First-principles data

## Au<sub>4</sub>Ba [C2/m, #12]
DFT (r2SCAN) results
ħω_p (intraband, unscreened): 4.08 eV
minimum unscreened ħω_p over polarizations: 2.98 eV
plasmonic figure of merit −ε′/ε″ at 633 nm: 0.05
solar-weighted absorptance of an optically thick sample: 44 %
luminous transmittance of a 10 nm thick film: 32 %
energy width ΔE of the hyperbolic window: 0.00 eV

## TcAcPO [P4/nmm, #129]
DFT (r2SCAN) results
average interband dielectric loss factor ε″ over the 800–2500 nm band: 5.4

## PtY<sub>2</sub>N<sub>2</sub> [I4/mmm, #139]
hybrid DFT (HSE06) results
remark: doubtful: it includes the strain energy of another functional's geometry
E<sub>form</sub>: -1.56 eV per atom

## demicheleite-(Cl) (BiSCl)
B3LYP results
remark: it relaxed far from the starting structure
volume: 34.1 A^3/atom
lab value: volume = 25.33 Å³/atom (diffraction)

## Sc<sub>2</sub>P<sub>3</sub>N<sub>7</sub> [P-42<sub>1</sub>m, #113]
DFT (r2SCAN) results
powder d<sub>eff</sub>: 0.76 pm/V
max. d<sub>SHG</sub> (all polarizations parallel): 1.03 pm/V
Miller δ: 0.008 pm/V

## Cd<sub>2</sub>Ca<sub>2</sub>AsS<sub>2</sub>Cl [Imm2, #44]
DFT (PBEsol) results
remark: without LO-TO splitting
top zone-centre optical mode: 366 cm⁻¹

## monoclinic TaCeO<sub>4</sub>
r2SCAN+U results
volume: 13.5 A^3/atom
lab value: volume = 13.36 Å³/atom (diffraction)

## Sn<sub>6</sub>Au<sub>3</sub>Pd [P3m1, #156]
DFT (r2SCAN) results
volume: 23.6 A^3/atom

## NiCo<sub>2</sub>MnN [P4/mmm, #123]
DFT (r2SCAN) results
density of states at the Fermi level: 0.57 per eV per atom

## PbHgCa [P6<sub>3</sub>/mmc, #194]
DFT (r2SCAN) results
reflectivity at 450 nm: 63 %
reflectivity at 550 nm: 67 %
reflectivity at 633 nm: 70 %
reflectivity at 650 nm: 69 %

## CdSiBi<sub>2</sub> [I-42d, #122]
PET-OMAD-S (machine-learned potential) results
lowest optical-branch frequency at the BZ center (negative for an imaginary mode): 10.13 cm⁻¹

## Ru<sub>2</sub>NiZrB [P4/mmm, #123]
DFT (r2SCAN) results
magnetic moment per atom: 0.18 μ_B/atom

## Cu<sub>2</sub>AgMg<sub>3</sub> [P4/mmm, #123], neutral interstitial C, 24-site supercell, all Δμ = 0 relative to the elemental phases
DFT (r2SCAN) results
formation enthalpy: 1.63 eV

## Ir<sub>2</sub>La<sub>2</sub>Si<sub>2</sub>C [C2/m, #12]
DFT (r2SCAN) results
reflectivity at 450 nm: 45 %
reflectivity at 550 nm: 46 %
reflectivity at 633 nm: 47 %
reflectivity at 650 nm: 47 %

## MgS [F-43m]
Boltzmann equation in r2SCAN results
fraction of the phonon thermal conductivity carried by interband tunneling at room temperature (r2SCAN BTE): 0.41 %
κ<sub>ph</sub> anisotropy ratio (max/min, 300 K, r2SCAN-BTE): 1.00
minimum over directions of the lattice thermal conductivity κ<sub>l</sub> at room temperature from r2SCAN Boltzmann transport: 43.24 W/m·K
r2SCAN Boltzmann-equation mean phonon linewidth relative to frequency at room temperature: 0.63 %
average κ<sub>L</sub> at room temperature (BTE, r2SCAN): 43.24 W/m·K
direction-averaged κ<sub>L</sub> (r2SCAN, 300 K, 20 nm grains): 10.19 W/m·K

## La5CuTi2O7S5 [Pnma], (001) surface, ending in S over half a plane of La, LaS and O, from the bulk band edges
DFT (r2SCAN) results
surface electron affinity (EA): 3.41 eV

## Al<sub>3</sub>Ga<sub>3</sub>N<sub>4</sub>As<sub>2</sub> [P3m1, #156]
DFT (LDA) results
theoretical VBM–CBM gap: 0.00 eV

## YHOSe [P2<sub>1</sub>/m, #11]
r2SCAN+D3(BJ) results
lowest optical-branch frequency at the BZ center (negative for an imaginary mode): 97.58 cm⁻¹
average high-frequency dielectric constant: 5.026
mean long-wavelength refractive index: 2.242

## Al<sub>5</sub>Ni [I4/mcm, #140]
DFT (r2SCAN) results
C11: 197 GPa
C12: 41.5 GPa
C13: 61.0 GPa
C33: 219 GPa
C44: 54.3 GPa
C66: 45.2 GPa

## Sr2Ir3Ge5 [Ibam]
DFT (r2SCAN) results
CIELAB lightness L*: 74
colour parameter a*: 0.00
b* value: 5
metric chroma C*<sub>ab</sub>: 5

## ScHfPt6 [P4/mmm]
DFT (r2SCAN) results
rigidity modulus: 106 GPa
tensile modulus: 276 GPa

## Be<sub>2</sub>Pr<sub>2</sub>GeO<sub>7</sub> [P-42<sub>1</sub>m, #113], (100) face, O termination above Pr, from the bulk band edges
hybrid DFT (HSE06) results
remark: 4f levels left out
surface ionization energy: 6.52 eV

## Li2BeF4 [R-3]
r2SCAN+rVV10 results
E<sub>form</sub>: -3.35 eV per atom
lab value: formation enthalpy = -2273 kJ/mol (298 K, Kubaschewski's thermochemical tables)

## PbCr<sub>3</sub>B<sub>4</sub>O<sub>12</sub> [R32, #155]
hybrid DFT (HSE06) results
largest absolute integrated magnetization in any Cr atomic sphere: 2.40 μ_B
largest absolute integrated magnetization in any Pb atomic sphere: 0.16 μ_B